First-principles data

Formula & Space group & Case & Functional & V/N [Å3/atom] & measured \\
\hline
BaCd2P2 & P-3m1 & - & hybrid DFT (HSE06) & 25.7 & - \\
bcc Ta & - & (001) plane strained biaxially by +1% & PET-OMAD-S (machine-learned potential) & 17.7 & unstrained Ta (Im-3m): volume = 18.06 Å³/atom (diffraction) \\
Pb2SnSe3 & I4/mmm & - & DFT (PBEsol) & 27.7 & - \\
La2Rh2Au & Cmmm & - & DFT (r2SCAN) & 23.2 & - \\